First-principles data

r2SCAN+U gives InVO3 (R3c) a magnetic moment of 0.40 μB/atom.
r2SCAN+rVV10 predicts that K2NiBr6 (P-3m1) has a density of 3.92 g/cm³, an energy above competing phases of 97 meV/atom and a cohesive energy of 2.77 eV/atom.
DFT (r2SCAN) predicts that SnSiO₄ (Cmmm, orthorhombic) has a calculated band gap of 3.02 eV.
Experiment gives HfNiSn (F-43m) a volume of 18.77 Å³/atom (diffraction). DFT-LDA predicts that half-Heusler HfNiSn (F-43m) has a volume of 17.8 Å³/atom.
DFT (r2SCAN) predicts that LiNa₅SbP (P-6m2, hexagonal) has an electronic permittivity by r2SCAN of 6.59.
DFT (r2SCAN) gives RuMo₃ (Pm-3n, cubic) a formation energy of 0.06 eV/atom.
DFT (r2SCAN) predicts that PtIn2 (Fm-3m) has a formation energy of -0.61 eV/atom.
PBE+D3(BJ) gives a sheet of Zr2S2SeTe (Pm) (1 layer) a cleavage energy of 0.42 J/m2.
DFT (r2SCAN) predicts that MoNb₂B₆ (R-3m, rhombohedral) has a density of states within about 0.4 eV of the Fermi level of 0.384 states/eV per atom and an energy of mixing from NbB2 and MoB2 in the P6/mmm structure of 2.669 meV/atom.
r2SCAN+rVV10 gives SnNaCsAs₂ (I-4m2, tetragonal) a density of 4.71 g/cm³, an energy above competing phases of 74 meV/atom and a cohesive energy of 2.75 eV/atom.
DFT (r2SCAN) gives Ta2W3Os4 (I4/mmm) a volume of 15.7 Å³/atom.
r2SCAN+rVV10 gives ReTaLu₂N₆ (Pc, monoclinic) a magnetic moment of 0.00 μB/atom.
PET-OMat-S+D3(BJ) (machine-learned potential) predicts that an isolated sheet of epsilon-GaTe (P-6m2, hexagonal) (2 ML) has a cleavage energy of 0.31 J/m2.
Experimentally, CuZn (Pm-3m) has a volume of 12.77 Å³/atom (diffraction). MACE-MPA-0 (machine-learned potential) gives beta-brass (CuZn) a volume of 13.0 Å³/atom.
DFT (r2SCAN) predicts that Li2MoRuAl4 (P4/mmm) has a volume of 14.0 Å³/atom.
hybrid DFT (HSE06) predicts that HfLi₂F₆ (P-31m, trigonal) has a calculated least direct gap of 10.03 eV.
rev-vdW-DF2 predicts that AuRbO (I4/mmm, tetragonal) has a density of 6.89 g/cm³ and an energy above competing phases of -44 meV/atom.
an optimally tuned hybrid (PBE-based) predicts that NbBO₆Te (P2₁, monoclinic) has a tuned share of exact exchange at short range of 25.8 % and a spread of the Wannier function that it's tuned on of 0.98 Å².
DFT (r2SCAN) predicts that Be₅Sc₆Si₇ (P-62m, hexagonal) (non-spin-polarized) has a density of 3.09 g/cm³, a cohesive energy of 4.85 eV/atom and a states at Fermi level of 0.34 per eV per atom.
In experiments on unstrained Si3N4 (P63/m), the volume is 10.40 Å³/atom (295 K, diffraction). PET-OMAD-S+D3(BJ) (machine-learned potential) predicts that willemite-II Si₃N₄ ((110) plane strained biaxially by -1.5%) has a volume of 9.3 Å³/atom.
DFT (r2SCAN) predicts that testibiopalladite (PdSbTe) has a resistivity at 300 K of a square wire 8 nm wide in r2SCAN of 61.0 μΩ cm.
DFT (r2SCAN) predicts that YB₆ (Pm-3m, cubic) has a calculated band gap of 0.00 eV.
G0W0 with the Bethe-Salpeter equation (from r2SCAN) predicts that ScSr₂KSe₄ (Cmmm, orthorhombic) has a calculated optical gap by G0W0 and the Bethe-Salpeter equation of 3.22 eV, an energy of the lowest direct exciton by G0W0 and the Bethe-Salpeter equation of 3.22 eV and a calculated binding energy of the exciton that the optical gap counts of 0.27 eV.
DFT (PBEsol) predicts that CuAuSn (I4/mmm) has a formation energy of -0.13 eV/atom.